With r2SCAN+U+rVV10, we obtain for ZrSnGeO6 (space group P321) a cell volume per atom of 11.2 Å^3/atom.

Calculations on Ti<sub>3</sub>MoIr<sub>2</sub> (space group #65) with r²SCAN yield a cell volume per atom of 15.0 Å^3/atom.

Calculations on TiPd<sub>7</sub> (space group #225) (+1.5% biaxial strain in the (001) plane) with PBEsol yield a cell volume per atom of 14.7 Å^3/atom.

Calculations on Sc<sub>3</sub>VO<sub>4</sub>Br<sub>4</sub> (space group #42) with r2SCAN+D3(BJ)-ATM yield a cell volume per atom of 19.8 Å^3/atom.

With PBEsol, we obtain for Nb<sub>2</sub>VMn (space group #225) a cell volume per atom of 14.5 Å^3/atom.

With r²SCAN, we obtain for Ti7MnAl24 (space group P4mm) a cell volume per atom of 15.5 Å^3/atom.

With PBEsol, we obtain for Y<sub>2</sub>V<sub>2</sub>O<sub>7</sub> (space group #119) a cell volume per atom of 11.3 Å^3/atom.

With PBEsol, we obtain for TaPt2Ni (space group I4/mmm) a cell volume per atom of 14.3 Å^3/atom.

In the lab, Li2S (Fm-3m) shows a volume of 15.62 Å³/atom (diffraction). With PBE0, we obtain for antifluorite lithium sulphide (space group #225) a cell volume per atom of 15.2 Å^3/atom.

In the lab, unstrained CoPt3 (Pm-3m) shows a volume of 14.06 Å³/atom (diffraction). With MEAM (force field), we obtain for L12-ordered CoPt<sub>3</sub> (-1.5% uniaxial strain along [110]) a cell volume per atom of 14.3 Å^3/atom.

In experiments on MnPd (Pm-3m), the volume is 15.63 Å³/atom (diffraction). With HSE06, we obtain for MnPd (space group Pm-3m) a cell volume per atom of 15.3 Å^3/atom.

In experiments on BaTeO3 (P21/m), the volume is 18.76 Å³/atom (diffraction). With r²SCAN, we obtain for barium tellurite (space group #161) a cell volume per atom of 17.8 Å^3/atom.

With r²SCAN, we obtain for Ti3Ir4Al (space group Pmma) a cell volume per atom of 14.6 Å^3/atom.

Measurements on GeI2 (P-6m2) find a volume of 32.94 Å³/atom (diffraction). With r2SCAN+rVV10, we obtain for CdI2-type germanium diiodide (space group #164) a cell volume per atom of 35.5 Å^3/atom.

Calculations on Ca<sub>2</sub>CeO<sub>4</sub> (space group #55) with r²SCAN yield a cell volume per atom of 14.5 Å^3/atom.

With r²SCAN, we obtain for Sr<sub>3</sub>AlHO<sub>4</sub> (space group #140) a cell volume per atom of 14.1 Å^3/atom.

With r²SCAN, we obtain for LiHoSn (space group #186) a cell volume per atom of 22.7 Å^3/atom.

Calculations on Li<sub>2</sub>CdGeS<sub>2</sub>Se<sub>2</sub> (space group #5) with r²SCAN yield a cell volume per atom of 22.8 Å^3/atom.

Calculations on LaSeCl (space group #216) with r²SCAN yield a cell volume per atom of 28.9 Å^3/atom.

With SevenNet-l3i5 (machine-learned potential), we obtain for Ti<sub>2</sub>Rh<sub>4</sub>Ni<sub>2</sub>B (space group #139) a cell volume per atom of 13.1 Å^3/atom.

Calculations on carbon disulphide (space group #164) with LDA yield a cell volume per atom of 13.3 Å^3/atom.

Calculations on Ag<sub>3</sub>MnBr<sub>7</sub> (space group #8) with r2SCAN+U+rVV10 yield a cell volume per atom of 29.5 Å^3/atom.

Calculations on V<sub>2</sub>Co (space group #69) with PBEsol yield a cell volume per atom of 11.8 Å^3/atom.

Calculations on YCu3Te3 (space group R-3) with r²SCAN yield a cell volume per atom of 23.9 Å^3/atom.